r2SCAN+D4 run on orthorhombic MoTeS [Pmma] finished: density ρ = 6.38 g/cm^3, signed distance to the hull of all other phases (positive above) = 17 meV per atom
r2SCAN+rVV10 run on rhombohedral LuAuTe₂ [R3̄m] finished: E_form = -0.73 eV/atom
r2SCAN+rVV10, from the Fermi surface run on hexagonal Y₂Ni₂I [P6₃/mmc] finished: average Drude plasma frequency = 2.10 eV
DFT-HSE06 run on rhombohedral Mg₂AlTaO₆ [R3] finished: computed minimum direct band gap = 6.26 eV
r2SCAN+rVV10 run on tetragonal NbOCl₃ (niobium oxide trichloride) [P4̄2₁m] finished: bulk elastic modulus = 18 GPa
DFT-r2SCAN run on cubic VW [Pm3̄m] (remark: doubtful: it includes the strain energy of another functional's geometry) finished: ΔH_mix from the Im3̄m end members V and W = -70.52 meV per atom
DFT-r2SCAN run on tetragonal Rb₃Cd₂Br₂F₅ [I4/mmm] finished: average volume per atom = 21.7 Å³ per atom
r2SCAN+rVV10 run on CsLaS2 [R-3m] finished: E_form = -2.19 eV/atom
DFT-r2SCAN run on rhombohedral CsY₃Zn₄Te₂ [R3̄m] finished: signed spin polarisation of the current (majority +, minority −) = 0.0 %, minimum plasma frequency over all directions = 0.33 eV, plasma frequency maximized over polarization directions = 2.62 eV, ρ0λ = 46.3 10⁻¹⁶ Ω m², best-axis resistivity scaling figure of merit ρ0 × λ = 31.3 10⁻¹⁶ Ω m², rms group velocity of electrons at the Fermi energy = 3.64 10⁵ m/s
DFT-r2SCAN run on hexagonal FeGaS₃ [P6₃mc] finished: net magnetization = 0.00 μB/atom
HSEsol run on orthorhombic CsInSnCl₆ [Pna2₁] finished: computed energy gap = 4.13 eV
DFT-PBE run on tetragonal SrCrF₄ [I4/mcm] finished: average volume per atom = 15.3 Å³ per atom; vs observed: volume 14.64 Å³/atom (diffraction)
DFT-PBEsol run on rock-salt baria [Fm3̄m] finished: mh* (harmonic average over directions) = 0.962 m_0, VRH shear modulus G = 37.63 GPa, E_Hill = 97.27 GPa, second-order elastic constant C11 = 136.1 GPa, second-order elastic constant C12 = 49.07 GPa; vs observed: shear modulus 35.55 GPa (rock salt, single crystal, 298 K, Hill average from single-crystal constants, ultrasonic pulse), C11 126.1 GPa (experimental value quoted from Madelung's handbook), C12 48.1 GPa (single crystal, 293 K, ultrasonic)
MACE-MPA-0+D3(BJ) (machine-learned potential) run on monoclinic ordered Mo₀.₅W₀.₅Se₂ [C2/m], ultrathin sheet, 1 layer finished: energy of cleavage = 0.48 J/m2
DFT-r2SCAN run on RbAuS [Cmcm], gap: HSE06, wavelength: 589, thickness: 500 finished: computed Kane energy parameter of the lowest vertical band-to-band transition = 0.31 eV
G₀W₀@r2SCAN run on orthorhombic Ho₂ScTaO₇ [Imma] (remark: 4f levels left out) finished: smallest direct quasiparticle gap from G0W0 on top of r2SCAN = 4.98 eV, lowest direct bandgap relative to the fundamental bandgap (one-shot GW from r2SCAN) = 0.02 eV